LaNb3O9 [C2/m], phosphorus interstitial
functional: r2SCAN, against HSE06's band edges
trap depth of the deepest defect level, relative to the nearest band edge: 1.14 eV

NaAlSi [P4/nmm]
functional: r2SCAN
plasma frequency along the a axis: 2.0 eV
ħω_p,c: 0.33 eV

Ta9Sn2Pb [C2/m]
functional: HSE06
theoretical band gap: 0.00 eV

SrPdSb [P-6m2], +2% axial strain in the [1-100] direction
functional: PBEsol
near-Fermi-level density of states (DOS, window half-width ≈ 0.2 eV): 0.514 states/eV per atom
mean carrier speed at the Fermi energy: 5.790 10⁵ m/s
strain-induced change in total energy: 3.025 meV atom⁻¹
σ_uniaxial (tensile > 0): 1.785 GPa

Sr2Ca2SbBiO [I4mm], -1% axial strain in the [001] direction
functional: r2SCAN
V/N: 28.1 Å³ per atom

LaY2PuS4 [P2/m]
functional: r2SCAN
g(E_F): 0.58 per eV per atom

Zr3Bi2Te [Cmcm]
functional: r2SCAN
remark: metallic, and in good metals electrons carry most of the heat
bulk-to-shear modulus ratio: 1.54
v_l: 4.33 km s⁻¹
transverse sound velocity: 2.56 km s⁻¹
average elastic wave velocity v_m: 2.83 km s⁻¹
Debye temp.: 289 K
amorphous limit of the lattice thermal conductivity: 0.62 W/m-K

Gd3Os4Ge13 [Pm-3n]
functional: r2SCAN
average QTAIM charge of Gd: 1.63 e
average QTAIM charge of Os: -0.98 e
average QTAIM charge of Ge: -0.08 e

Mo5NiIr4 [P4/mmm]
functional: r2SCAN
magnetic moment: 0.06 μB per atom

Ca3ZnGe3 [C2/m]
functional: r2SCAN
elastic constant C11: 97.4 GPa
elastic constant C12: 34.6 GPa
elastic constant C13: 26.1 GPa
elastic constant C22: 106 GPa
elastic constant C23: 23.0 GPa
elastic constant C33: 119 GPa

KIn5Br6 [C2/m]
functional: r2SCAN+rVV10
theoretical direct band gap: 1.76 eV

NH4CsF2 [Pnma]
functional: r2SCAN
average QTAIM charge of Cs: 0.91 e
average QTAIM charge of N: -1.30 e
average QTAIM charge of H: 0.52 e
average QTAIM charge of F: -0.85 e

amorphous 41.8In2O3–42.6HfO2–15.6SnO2 (mol%)
functional: r2SCAN+rVV10
remark: a learned potential made the glass
density ρ: 7.620 g/cm³
Young's modulus E: 115.730 GPa
mean number of nearest neighbours around a cation: 5.906
mean bond distance: 2.131 Å
formation energy per atom (E_form): -2.409 eV per atom

CsYCdSe3 [Cmcm], after r2SCAN+rVV10 structural relaxation
functional: HSE06
theoretical band gap: 3.14 eV
experimental value: optical gap = 2.54 eV (for light along the 11.1 Å axis, at an unstated temperature, by optical absorption, on a single crystal)

MgNi3F8 [R-3m]
functional: HSE06
magnitude of the largest Ni magnetic moment within atomic spheres: 1.76 μ_B

BiTe2 [C2/m]
functional: r2SCAN+D3(BJ)
V/N: 35.1 Å³ per atom

KCaHf2O6 [Cmmm]
functional: SevenNet-0 (machine-learned potential)
remark: without LO-TO splitting
highest phonon wavenumber at q = 0 (without LO–TO splitting): 705 1/cm

TiMo2 [Fd-3m]
functional: MACE-MPA-0 (machine-learned potential)
lowest ω_opt(Γ) (< 0 if imaginary): 119.7 1/cm

LaIBr [R3m]
functional: r2SCAN+D4
remark: the magnetic order is undecided
largest atom-resolved magnetic moment: 0.34 μ_B
magnetization: 0.10 T
E(lowest non-FM order) − E(FM): 0.0 meV per magnetic atom

Al2SiTe [I-42d]
functional: DD-r2SCANH
theoretical band gap: 1.72 eV

HgBeTe2 [Pna21]
functional: r2SCAN+rVV10
phonon free energy F_ph(50 K): 31 meV atom⁻¹
phonon free energy F_ph(100 K): 24 meV atom⁻¹
phonon free energy F_ph(200 K): -1 meV atom⁻¹
phonon free energy F_ph(298 K): -37 meV atom⁻¹
phonon free energy F_ph(600 K): -189 meV atom⁻¹
phonon free energy F_ph(1000 K): -449 meV atom⁻¹

Ag6Ga3Al2 [R-3m]
functional: r2SCAN
electric field gradient V_zz at Al: -0.91 ×10²¹ V/m²
quadrupole asymmetry parameter for aluminum: 0.00
unsigned quadrupole coupling constant (QCC) of Al: 3.21 MHz
Al NQR frequency ν_NQR (highest line): 0.964 MHz

Na4Cr2O8·3H2O [Fdd2]
functional: r2SCAN
elastic constant C11: 69.5 GPa
elastic constant C12: 23.6 GPa
elastic constant C13: 26.4 GPa
elastic constant C22: 46.2 GPa
elastic constant C23: 25.2 GPa
elastic constant C33: 51.9 GPa

CaAsP [Pm]
functional: r2SCAN
shortest As–P bond length: 2.38 Å
shortest Ca–As bond length: 2.98 Å
shortest Ca–P bond length: 3.01 Å